Calculated properties

crystal & symmetry & system & functional & result & measured \\
\hline
tetragonal calcium manganese oxide & I4/mmm & - & r2SCAN+U & enthalpy of formation -2.5 eV per atom & CaMnO3 (Pnma): formation enthalpy = -1238 kJ/mol (powder) \\
rhombohedral PtSnS & R3 & - & r2SCAN & net magnetization 0.0 μB per atom & - \\
rhombohedral ordered In0.2Al0.8P0.6As0.4 & R3m & - & PET-OMAD-S+D3(BJ) (machine-learned potential) & arithmetic mean of the Voigt and Reuss shear moduli 36.10 GPa; Young's modulus (Voigt–Reuss–Hill average) 93.79 GPa; elastic stiffness constant C11 134.2 GPa; elastic stiffness constant C12 54.69 GPa; elastic stiffness constant C13 44.35 GPa; elastic stiffness constant C33 144.6 GPa & - \\
orthorhombic La2CoCuGe4 & Amm2 & - & r2SCAN & shear modulus 51.0 GPa; Young's modulus (Y) 129 GPa; ν 0.26; calculated density 7.28 g/cm^3; inverse volume compressibility 90.2 GPa; universal elastic anisotropy (A_U) 0.23 & - \\
tetragonal MnAg3 & P4/nmm & - & PBEsol & electrical resistivity due to phonon scattering at room temperature along the least resistive direction 9.71 μΩ-cm; absolute value of the average spin polarisation of the phonon-limited current 0.00 %; max. current spin polarization P_max over all directions (e–ph scattering only) 0.00 % & - \\
orthorhombic Ca7Tl3N2 & Cmmm & - & r2SCAN & unscreened plasma frequency 3.18 eV; rms electron group velocity at E_F 4.83 ×10⁵ m/s; product of electrical resistivity ρ and carrier mean free path λ 24.4 ×10⁻¹⁶ Ω m²; minimum unscreened plasma frequency 1.84 eV; maximum plasma frequency 4.41 eV; ρλ product along the best axis 14.3 ×10⁻¹⁶ Ω m² & - \\
perovskite-type rubidium tantalate & - & at the lattice parameters of KTaO3 & HSE06 & calculated lowest direct band-gap energy E_dir 4.000 eV & - \\
monoclinic Sr2Sb2O2S3 & C2/m & - & HSE06+SOC & intrinsic conductivity normalised by the scattering time τ along the axis of highest σ at 900 K 0.00073 ×10¹⁸ per Ω m s; undoped conductivity-to-relaxation-time ratio in the second most conductive principal direction at 900 K 0.00047 ×10¹⁸ per Ω m s; undoped conductivity-to-relaxation-time ratio in the third most conductive principal direction at 900 K 4.8e-05 ×10¹⁸ per Ω m s & - \\